{"compound": "hcp Y", "system": "(0001) plane strained biaxially by +1.5%", "method": "PBEsol", "volume [Å³ per atom]": 32, "experiment": "unstrained Y (P63/mmc): volume = 33.79 Å³/atom (diffraction)"}
{"compound": "I3Rb", "space_group": "Pnma", "method": "r2SCAN+rVV10", "density [g/cm³]": 4.52, "energy above competing phases [meV/atom]": -19, "cohesive energy [eV/atom]": 2.20}
{"compound": "Ga3PSe3", "space_group": "Pc", "method": "r2SCAN+rVV10", "theoretical band gap [eV]": 1.4}
{"compound": "wurtzite GaP (11-20) surface", "space_group": "P63mc", "system": "7.8 Å thin film", "method": "PBE", "surface electron affinity [eV]": 3.8, "experiment": "GaP (cubic, F-43m): surface electron affinity = 4 eV"}
{"compound": "Os3Sb4U3", "space_group": "I-43d", "system": "spin-unpolarized", "method": "r2SCAN+rVV10", "bulk modulus [GPa]": 152}
{"compound": "PtS2Se2Sn", "space_group": "P2/m", "system": "2D form, number of layers: 2", "method": "PBE+D3(BJ)", "cleavage energy [J/m²]": 0.4}
{"compound": "CdZn2S2Se", "space_group": "I-4m2", "method": "PBEsol", "lowest optical phonon at the zone centre (negative if imaginary) [cm⁻¹]": 57.61, "mean lattice thermal conductivity at 300 K [W/(m K)]": 12.28, "lattice thermal conductivity across the c axis at 300 K [W/(m K)]": 13.31, "mean lattice thermal conductivity at 300 K with a single isotope of each element [W/(m K)]": 12.81}
{"compound": "LiPo3Sr", "space_group": "Cmcm", "method": "r2SCAN+rVV10", "least plasma energy over polarisations [eV]": 0.06, "share of sunlight that a flat surface absorbs [%]": 39, "plasmonic quality −ε1/ε2 at 555 nm": 2.78, "reflectance at 555 nm [%]": 69, "transmittance of daylight through a film 10 nm thick [%]": 89, "contrast of the reflectance between polarisations at 555 nm [points]": 68}
{"compound": "LuOF", "space_group": "R-3m", "method": "the RPA on the volume (on PBE's orbitals)", "volume by the RPA [Å³ per atom]": 12.73}
{"compound": "BiO4Pa", "space_group": "Pnna", "method": "r²SCAN", "remark": "without LO-TO splitting", "highest zone-center phonon frequency [cm⁻¹]": 774}
{"compound": "K4ZnAs2", "space_group": "R-3m", "system": "-1% biaxial strain in the (0001) plane", "method": "PET-MAD-S 1.6 (machine-learned potential)", "lowest optical phonon at the zone centre (negative if imaginary) [cm⁻¹]": 42.14, "mean lattice thermal conductivity at 300 K [W/(m K)]": 1.226, "lattice thermal conductivity across the c axis at 300 K [W/(m K)]": 1.316, "lattice thermal conductivity along the c axis at 300 K [W/(m K)]": 1.045, "mean lattice thermal conductivity at 300 K with a single isotope of each element [W/(m K)]": 1.230}
{"compound": "LiF", "space_group": "Fm-3m", "system": "+3% uniaxial strain along [001], other dimensions held", "method": "PET-MAD-S 1.6 (machine-learned potential)", "energy relative to the unstrained cell [meV/atom]": 2.545, "uniaxial stress, positive in tension [GPa]": 3.156}
{"compound": "CuPt3Sb2Ti3", "space_group": "P3m1", "method": "r²SCAN", "remark": "the magnetic order is undecided", "largest atomic moment [μB]": 0.56, "magnetisation [T]": 0.06, "size of the spin polarisation at Fermi level [%]": 39, "lead of parallel spins over the best other order [meV per magnetic atom]": 0.0}
{"compound": "BrCl2PbRb", "space_group": "P4/mbm", "method": "r2SCAN+rVV10", "formation energy [eV per atom]": -1.7}
{"compound": "Al2MnO4 spinel", "space_group": "Fd-3m", "system": "double counting: following, kelvin: 600", "method": "PBEsol+DMFT at 600 K", "magnetic ions' share of the states at the poorer edge of the gap by DMFT, taken as 0 if there is no gap or a wide band sets it [%]": 0.0}
{"compound": "LiS2Sm", "space_group": "R-3m", "method": "r2SCAN+rVV10", "formation energy [eV per atom]": -2.1}
{"compound": "CsGaO2", "space_group": "C2/c", "method": "r²SCAN", "formation energy [eV per atom]": -1.9}
{"compound": "As2BaNa2", "space_group": "I4/mmm", "method": "r²SCAN", "volume [Å³ per atom]": 27}
{"compound": "LuNi4BeSb", "space_group": "F-43m", "method": "r²SCAN", "density [g/cm³]": 8.43, "cohesive energy [eV/atom]": 3.96, "states at Fermi level [per eV per atom]": 0.898}
{"compound": "ILuO", "space_group": "P4/nmm", "method": "r2SCAN+D4", "mean electron effective mass [electron masses]": 2.02}
{"compound": "H4KPd2", "space_group": "I4/mmm", "method": "r2SCAN+rVV10, from the Fermi surface", "mean plasma frequency [eV]": 4.48}
{"compound": "GeSb2SeTe3", "space_group": "R3m", "system": "sheet, 1 layer", "method": "rev-vdW-DF2", "theoretical smallest direct gap [eV]": 0.527}
{"compound": "GaLuO5Sr2", "space_group": "Ima2", "method": "HSE06", "theoretical band gap [eV]": 3.8}
{"compound": "AlAsSi3", "space_group": "Cc", "method": "a calculation of effective masses (r2SCAN on HSE06's structure, without spin-orbit coupling)", "distance from the holes' edge to the other spin's [eV]": 0.00, "mean mass of the heavier carrier in r2SCAN [mₑ]": 0.34}